DFT results

Experiment gives unstrained NaNCO (R3m) a volume of 13.93 Å³/atom (diffraction). At the PBEsol level, rhombohedral NaNCO [R3m] (biaxial ε<sub>∥</sub> = +1%, (0001) plane) shows an average volume per atom of 14 Å3/atom.
At the HSE06 level, tetragonal MgGa<sub>2</sub>S<sub>4</sub> [I-42m] shows a calculated energy band gap of 3.3 eV.
At the r²SCAN+rVV10 level, tetragonal MnI<sub>2</sub>·4H<sub>2</sub>O [P4/m] shows a calculated lowest direct bandgap of 3.68 eV.
At the r²SCAN level, ullmannite-type IrSbS (temperature: 300) shows a proportion of heat-carrying phonon scattering due to four-phonon interactions in an r2SCAN BTE calculation at 300 K of 3 % and a mean free path above which phonons carry half of the heat at 300 K (Boltzmann transport, r²SCAN) of 134.9 nm.